| Crystal | Symmetry | Case | Theory | Remark | Maximum zone-center phonon frequency (no LO-TO splitting) [cm-1] | observed |
|---|---|---|---|---|---|---|
| tetragonal La<sub>2</sub>O<sub>2</sub>Te | I4/mmm, #139 | uniaxially strained by +2.25% along [110] | r2SCAN | without LO-TO splitting | 422 | - |
| SnCdSeTe | P4mm | - | HSE06 | without LO-TO splitting | 145 | - |
| trigonal Pb<sub>2</sub>HgSSe<sub>2</sub> | P3m1, #156 | - | SevenNet-0 (machine-learned potential) | without LO-TO splitting | 214 | - |
| cubic InVO<sub>4</sub> | F-43m, #216 | fixed InTaO<sub>4</sub> cell | r2SCAN | without LO-TO splitting | 861 | unstrained InVO4 (Cmcm): highest zone-centre phonon = 918 cm⁻¹ (Raman) |
| monoclinic BaSr<sub>2</sub>MgTe<sub>4</sub> | P2/m, #10 | - | MACE-MPA-0 (machine-learned potential) | without LO-TO splitting | 163 | - |
| orthorhombic Mn<sub>2</sub>HfWO<sub>8</sub> | Cmmm, #65 | - | r2SCAN+U | without LO-TO splitting | 815 | - |
| trigonal ordered ZnS<sub>0.75</sub>Te<sub>0.25</sub> | P3m1, #156 | - | PBEsol | without LO-TO splitting | 334 | - |
| cubic PdGa<sub>2</sub> | Fm-3m, #225 | - | HSE06 | without LO-TO splitting | 175 | - |
| trigonal CrPtGa | P3m1, #156 | - | HSE06 | without LO-TO splitting | 256 | - |
| orthorhombic B<sub>3</sub>PAsSb | Imm2, #44 | P = 3 GPa | PBEsol | without LO-TO splitting | 738 | - |
| hexagonal MoP | - | +1.5% shear, axes [0001] and [11-20] | PET-MAD-S 1.6 (machine-learned potential) | without LO-TO splitting | 375 | unstrained MoP (P-6m2): highest zone-centre phonon = 409 cm⁻¹ (single crystal, Raman at room temperature) |
| tetragonal LuMgSn<sub>2</sub> | P4/nmm, #129 | - | PET-OMAD-S (machine-learned potential) | without LO-TO splitting | 264 | - |
| antifluorite Li2Te | Fm-3m | -1.5% biaxial strain in the (001) plane | LC-ωPBE | without LO-TO splitting | 333 | - |
| trigonal Cd<sub>2</sub>SnS<sub>2</sub>Se | P3m1, #156 | - | r2SCAN | without LO-TO splitting | 248 | - |
| CsAgO2 | Pmmm | - | SevenNet-l3i5+D3(BJ) (machine-learned potential) | without LO-TO splitting | 510 | - |
| tetragonal HfNbN | P4/nmm, #129 | - | PBEsol | without LO-TO splitting | 549 | - |
| rhombohedral Ga<sub>3</sub>VO<sub>7</sub> | R3m, #160 | under biaxial strain of +1% in the (11-20) plane | PBEsol | without LO-TO splitting | 990 | - |
| tetragonal V<sub>2</sub>MoAu | P4/nmm, #129 | - | PBEsol | without LO-TO splitting | 298 | - |
| RbLi2SbBr6 | R-3 | -0.8% (0001) biaxial strain | PBEsol | without LO-TO splitting | 274 | - |
| Mg2ScN | R-3m | - | HSE06 | without LO-TO splitting | 487 | - |
| NiPtCuAl | Pmmm | on the lattice of AgPtCuAl | HSE06 | doubtful; without LO-TO splitting | 209 | - |
| tetragonal SrAg<sub>2</sub>PbS<sub>4</sub> | I-42m, #121 | +1.5% strain along [100], no Poisson relaxation | PET-MAD-S 1.6 (machine-learned potential) | without LO-TO splitting | 300 | - |
| Ti3Se | Cmcm | - | r2SCAN | without LO-TO splitting | 300 | - |
| rhombohedral Er<sub>4</sub>YAl<sub>15</sub> | R-3m, #166 | - | r2SCAN | without LO-TO splitting | 311 | - |
| orthorhombic CaCuScSe<sub>3</sub> | Cmcm, #63 | - | r2SCAN | has imaginary modes; without LO-TO splitting | 265 | - |
| PtS2 | R-3m | - | r2SCAN+rVV10 | without LO-TO splitting | 346 | PtS2 (P-3m1): highest zone-centre phonon = 343 cm⁻¹ (film, Raman) |
| cubic NiPtGe | F-43m, #216 | - | PET-OMat-S (machine-learned potential) | without LO-TO splitting | 234 | - |
| trigonal Sc<sub>2</sub>InAlN<sub>4</sub> | P3m1, #156 | fixed Sc<sub>2</sub>GaAlN<sub>4</sub> cell | PBEsol | without LO-TO splitting | 793 | - |
| monoclinic Ba<sub>2</sub>SiO<sub>2</sub>S<sub>2</sub> | P2<sub>1</sub>/m, #11 | - | r2SCAN | without LO-TO splitting | 910 | - |
| cubic Ag<sub>3</sub>Ge<sub>5</sub>P<sub>6</sub> | I-43m, #217 | - | r2SCAN | without LO-TO splitting | 387 | - |
| orthorhombic V<sub>5</sub>Pd | Cmmm, #65 | P = 1.5 GPa | HSE06 | without LO-TO splitting | 308 | - |
| GaAl3Sb4 | Cm | - | PBEsol | without LO-TO splitting | 328 | - |